{"compound": "ScAlSiO5", "space_group": "P-1", "method": "r²SCAN", "volume [Å³ per atom]": 10.4}
{"compound": "TaAg2Cu3", "space_group": "P4mm", "method": "GGA-PBEsol", "volume [Å³ per atom]": 14.2}
{"compound": "VZr2S3Se3", "space_group": "P3m1", "method": "rVV10", "volume [Å³ per atom]": 22.9}
{"compound": "C2H4N8O2Zn", "space_group": "C2/c", "method": "r²SCAN+rVV10", "volume [Å³ per atom]": 9.7, "experimental value": "volume = 10.14 Å³/atom (153 K, diffraction)"}
{"compound": "YAlTe2Cl2", "space_group": "P2/c", "method": "r²SCAN", "volume [Å³ per atom]": 33.7}
{"compound": "TaW5", "space_group": "Cmmm", "method": "r²SCAN", "volume [Å³ per atom]": 16.2}
{"compound": "K2NaLiZn2Te4", "space_group": "C222", "method": "r²SCAN", "volume [Å³ per atom]": 30.1}
{"compound": "TbBe13", "space_group": "Fm-3c", "method": "r²SCAN", "volume [Å³ per atom]": 9.5}
{"compound": "MgTiIrGa", "space_group": "F-43m", "system": "-1% [111] uniaxial strain", "method": "SevenNet-l3i5 (machine-learned potential)", "volume [Å³ per atom]": 14.9}
{"compound": "C10H34N4Li2O22P4", "space_group": "P-1", "method": "r²SCAN+D3(BJ)", "volume [Å³ per atom]": 8.4}
{"compound": "Mg8ScIr7F48", "space_group": "R-3", "method": "r²SCAN", "volume [Å³ per atom]": 12.6}
{"compound": "CdHg3S2Te2", "space_group": "R3m", "system": "+1% [1-100] uniaxial strain", "method": "GGA-PBEsol", "volume [Å³ per atom]": 29.9}
{"compound": "Ir3Pt", "space_group": "P4/mmm", "method": "r²SCAN", "volume [Å³ per atom]": 14.5}
{"compound": "NaNp2F8", "space_group": "P-1", "method": "r²SCAN", "volume [Å³ per atom]": 14.1}
{"compound": "GdScO2", "space_group": "R-3m", "method": "r²SCAN", "volume [Å³ per atom]": 17.4}
{"compound": "YZrCu2Ga2", "space_group": "P-6m2", "method": "GGA-PBEsol", "volume [Å³ per atom]": 17.4}
{"compound": "RuPd4Zn5", "space_group": "Pmmm", "method": "r²SCAN", "volume [Å³ per atom]": 13.8}
{"compound": "AgAu5Cu10", "space_group": "Immm", "method": "EAM (force field)", "volume [Å³ per atom]": 13.9}
{"compound": "stishovite (SiO2)", "space_group": "P42/mnm", "method": "GGA-PBEsol", "volume [Å³ per atom]": 7.9, "experimental value": "volume = 7.75 Å³/atom (diffraction)"}
{"compound": "In2Sb2S3Se3", "space_group": "R3m", "system": "(0001) in-plane biaxial strain of -2%", "method": "PET-OMat-S+D3(BJ) (machine-learned potential)", "volume [Å³ per atom]": 23.8}
{"compound": "Y3ScO6", "space_group": "R-3", "method": "HSE", "volume [Å³ per atom]": 14.0}
{"compound": "Ga7As6Sb", "space_group": "R3m", "method": "GGA-PBEsol", "volume [Å³ per atom]": 23.5}
{"compound": "LaGaTe2", "space_group": "Pmc21", "method": "r²SCAN", "volume [Å³ per atom]": 31.8}
{"compound": "Mg3HfNi8Ga4", "space_group": "Pmmm", "method": "r²SCAN", "volume [Å³ per atom]": 12.8}
{"compound": "MgBe5S2Te4", "space_group": "P3m1", "method": "GGA-PBEsol", "volume [Å³ per atom]": 20.9}
{"compound": "AcAgSe2", "space_group": "P21/c", "method": "r²SCAN", "volume [Å³ per atom]": 27.2}
{"compound": "YScAlN3", "space_group": "P3m1", "system": "+1.6% uniaxial strain along [1-100]", "method": "GGA-PBEsol", "volume [Å³ per atom]": 11.3}
{"compound": "K2Mo2O7", "space_group": "P-1", "method": "r²SCAN", "volume [Å³ per atom]": 16.0, "experimental value": "volume = 15.79 Å³/atom (diffraction)"}
{"compound": "Co3CuNi4", "space_group": "Cm", "system": "-1.5% biaxial strain in the (001) plane", "method": "r²SCAN", "volume [Å³ per atom]": 10.5}
{"compound": "Co6IrGe4", "space_group": "P3m1", "method": "GGA-PBEsol", "volume [Å³ per atom]": 12.5}
{"compound": "Sr3P3O10Cl", "space_group": "Pnma", "method": "r²SCAN", "volume [Å³ per atom]": 14.7, "experimental value": "volume = 14.64 Å³/atom (diffraction)"}
{"compound": "BaSrCuO2Se", "space_group": "I4/mmm", "method": "r²SCAN", "volume [Å³ per atom]": 19.0}